Calculated properties

Calculations on GaSb/In$_{x}$Al$_{1-x}$Sb (x = 0.375), coherently strained to (110)-oriented GaSb with HSE06+SOC yield a conduction-band offset (second layer minus the first layer) of 0.227 eV, a valence-band offset (first layer minus the second layer) of 0.092 eV, a calculated band gap E$_{g}$ of the first layer of 0.593 eV and a calculated band gap E$_{g}$ of the second layer of 0.912 eV.
Calculations on scandium ruthenium rhodium carbide (ScRu$_{2}$RhC) (P4/mmm) with DFT (r2SCAN) yield a shear modulus μ of 143 GPa, an elastic modulus (E) of 361 GPa, a Poisson coefficient of 0.26, a density of 9.01 g/cm3, a bulk modulus of elasticity of 248 GPa and an elastic anisotropy (universal index) of 0.17.
With r2SCAN+rVV10, we obtain for Ba8Rh2Pt (C2/m) a single-crystal elastic constant C46 of -0.2 GPa.
With Boltzmann equation in PET-MAD, on a structure that the potential relaxed and DFT didn't, we obtain for ordered Ge$_{3}$Sb$_{1.5}$As$_{0.5}$ (R3m) (temperature: 300) (remark: without scattering by electrons; metallic, and in good metals electrons carry most of the heat; the lattice part leaves out scattering by electrons, so may be too high) an average phonon thermal conductivity at 300 K from Boltzmann transport with an ML potential of 12.86 W/(m·K) and an isotropic average of κ$_{l}$ at 300 K in the absence of isotopic disorder (MLFF-based Boltzmann transport calculation) of 13.67 W/(m·K).
Calculations on Mg3W2Mo3N10 (R3m) (temperature: 300) with DFT (r2SCAN) yield a Γ$_{4ph}$/Γ$_{total}$ of heat-carrying phonons at 300 K (r2SCAN, BTE) of 1.8 % and a phonon MFP at 50% of cumulative κ$_{L}$ at 300 K from the Boltzmann transport equation with r2SCAN of 102.7 nm.
Calculations on Cl incorporated on the O sublattice ($\mathrm{Cl_{O}}$) in strontium copper oxide (Sr$_{4}$Cu$_{2}$O$_{7}$) (P2$_{1}$/c) (position 4e, fractional coordinates 0.31, 0.73, 0.19, with the crystal's decomposition phases as atomic reservoirs) with r2SCAN with HSE06 band edges (remark: further charges may be stable) yield a formation energy (E$_{F}$ = E$_{g}$/2) of 1.53 eV.
With DFT (r2SCAN), we obtain for the Pd-Ag-Au compound Pd$_{3}$AgAu$_{4}$ (C2/m) a real part of the dielectric function at 633 nm of -7.5 and an ε$_{2}$ at 633 nm of 16.
Calculations on an Al-site vacancy ($\mathrm{V_{Al}}$) in strontium gallium aluminum sulfide (SrGaAlS$_{4}$) (P4/nbm) (in the growth regime where the defect forms most readily) with r2SCAN with HSE06 band edges (remark: further charges may be stable) yield a charge-state +3 formation energy (E$_{F}$ at the VB maximum) of -0.07 eV, a charge-state +2 formation energy (E$_{F}$ at the VB maximum) of 0.07 eV, a charge-state +1 formation energy (E$_{F}$ at the VB maximum) of 0.81 eV, a charge-state 0 formation energy (E$_{F}$ at the VB maximum) of 2.54 eV, a charge-state -1 formation energy (E$_{F}$ at the VB maximum) of 4.10 eV and a charge-state -2 formation energy (E$_{F}$ at the VB maximum) of 6.25 eV.
With DFT (r2SCAN), we obtain for the U-Au-Sn compound U$_{3}$Au$_{3}$Sn$_{4}$ (I$\bar{4}$3d) a magnitude of the spin contribution to the uranium magnetic moment in the presence of SOC of 2.31 μB.
Calculations on Na2TcBr6 (P21/c) with r2SCAN+rVV10 yield a V$_{zz}$ at the Na nucleus of 0.34 ×10²¹ V/m², a η$_{Q}$(Na) of 0.86, a Na quadrupolar coupling constant C$_{Q}$ (absolute value) of 0.854 MHz, a highest zero-field quadrupole resonance frequency of the Na nuclei of 0.477 MHz, a V$_{zz}$ at the Tc nucleus of 0.79 ×10²¹ V/m² and a η$_{Q}$(Tc) of 0.44.
With DFT (r2SCAN), we obtain for the Ag-Cu-Co-Sn compound AgCuCoSn (Pmmm) a N(E) within ~0.4 eV of E$_{F}$ of 0.660 states/eV per atom.
With DFT (r2SCAN), we obtain for the Sc-Mg-Au compound Sc$_{3}$MgAu$_{2}$ (Pmc2$_{1}$) a hyperbolic window width of 0.00 eV and a mean imaginary dielectric constant ε₂ due to interband transitions at wavelengths of 800 to 2500 nm of 35.
Calculations on the Pd-Cu compound Pd$_{3}$Cu$_{5}$ (Cmmm) (+2.4% [001] uniaxial strain, lateral dimensions fixed) with SevenNet-0 (machine-learned potential) yield a frequency of the lowest Γ-point optical mode (negative values denote imaginary frequencies) of 56.27 cm^-1.
With r2SCAN+SOC, we obtain for hafnium niobium tantalum carbide (HfNbTa$_{2}$C$_{4}$) (P$\bar{1}$) a N(E) within ~0.4 eV of E$_{F}$ of 0.295 states/eV per atom.
Calculations on C$_{14}$H$_{21}$NO$_{4}$ (P$\bar{1}$) with r2SCAN+rVV10 yield a single-crystal elastic constant C45 of 2.5 GPa, a single-crystal elastic constant C46 of 1.4 GPa and a single-crystal elastic constant C56 of 0.3 GPa.
With r2SCAN+rVV10 with HSE06 band edges, we obtain for a S-site vacancy ($\mathrm{V_{S}}$) in Cd(CH$_{4}$N$_{2}$S)$_{2}$(SCN)$_{2}$·2H$_{2}$O (P$\bar{1}$) (Wyckoff position 2i (0.24, 0.66, 0.04), chemical potentials set by the decomposition products) (remark: further charges may be stable) a formation energy (E$_{F}$ = E$_{g}$/2) of 1.33 eV.
With DD-RSH-CAM, we obtain for GeMgO$_{3}$ (P2$_{1}$/m) (under 3 GPa pressure) a calculated energy gap of 7.38 eV. In experiments on GeMgO3 (Pbca) at ambient pressure, the optical gap is 5.68 eV (polycrystal, 295 K, diffuse reflectance).
Calculations on a statistically disordered mixed crystal of LaY$_{x}$In$_{1-x}$O$_{3}$ (x = 0.75) (Pnma) with DFT (r2SCAN) yield a mixing energy per atom (ΔE$_{mix}$) of 3.3 meV/atom, a symmetric Margules parameter W of 0.088 eV per shared site, a density of 6.26 g/cm3 and an excess volume over the linear Vegard interpolation between end members of 0.0 %.
Calculations on Sc2CoRh (P4/mmm) with DFT (r2SCAN) yield a L* of 73, a CIE 1976 a* coordinate of 3, a color parameter b* of 2 and a chroma C* of 3.
With r2SCAN+SOC, we obtain for electrons in Sr2Bi2O2S3 (C2/m) a maximum S²σ/τ at 300 K of 13 ×10¹⁰ W/(m K² s), a maximum S²σ/τ at 600 K of 26 ×10¹⁰ W/(m K² s) and a maximum S²σ/τ at 900 K of 36 ×10¹⁰ W/(m K² s).
With PET-OMat-S (machine-learned potential), we obtain for NaCaLuH6 (P-6) (at 2.5 GPa) a V/N of 10.4 Å3/atom.
Calculations on C$_{8}$H$_{22}$Br$_{2}$Si$_{3}$ (C2/c) with r2SCAN+rVV10 yield a DOS-weighted average of E − E$_{VBM}$ over occupied Br 4p states of -1.94 eV.
Calculations on Ba2CdZnO2Se2 (P3m1) with DFT (r2SCAN) yield an effective mass of electrons in the (001) plane of 0.18 m_0 and an electron effective mass along c of 0.55 m_0.
Calculations on CaNi(AsO4)(OH) (P212121) (at 300 K) with r2SCAN+U yield a cubic anharmonic force as a percentage of the harmonic force at classical thermal displacements of 17, a four-phonon share of heat-carrying phonon scattering in per cent of 6 and a coherence contribution to lattice thermal conductivity in percent of 13.
Calculations on SrPd5Ge2 (Immm) with DFT (r2SCAN) yield an a-axis resistivity at 300 K of 39 micro-ohm cm, a b-axis resistivity at 300 K of 12 micro-ohm cm and a resistivity ρ$_{c}$ at T = 300 K of 38 micro-ohm cm.
With DFT (r2SCAN), we obtain for Remeika phase Co$_{4}$Gd$_{3}$Sn$_{13}$ a B$_{0}$ of 89 GPa.
With DFT (r2SCAN), we obtain for cesium rubidium tin oxide (Cs$_{3}$RbSnO$_{4}$) (P2$_{1}$/c) a formation enthalpy of -1.63 eV/atom.
With r2SCAN with HSE06 band edges, we obtain for a Cu-site vacancy ($\mathrm{V_{Cu}}$) in stannite Cu$_{2}$GeHgS$_{4}$ (I$\bar{4}$2m) (in the growth regime where the defect forms most readily) a formation energy (E$_{F}$ = E$_{g}$/2) of 0.27 eV.
With DFT (r2SCAN), we obtain for Na2CdCl4 (Pbam) a root-mean-square displacement of Na along one axis at 298 K of 0.174 Å, a root-mean-square displacement of Cd along one axis at 298 K of 0.131 Å and a root-mean-square displacement of Cl along one axis at 298 K of 0.139 Å.
With DFT (r2SCAN), we obtain for Lu3TaO7 (Pnma) a cohesive energy with SOC of 7.27 eV/atom.
With B3LYP, we obtain for Ba2GdInSe5 (Cmc21) a calculated energy gap of 2.38 eV. When Ba2GdInSe5 (Cmc21) is measured, the band gap is 2.24 eV (diffuse reflectance).
Calculations on calcium chromium nitride (Ca$_{3}$CrN$_{3}$) (Cmcm) with r2SCAN and HSE06 yield a centre of the most intense infrared absorption band of 722 cm^-1, a highest infrared intensity among the vibrational modes of 2190 km/mol, an infrared intensity sum of 8410 km/mol and a wavenumber of the highest-lying longitudinal polar phonon of 870 cm^-1.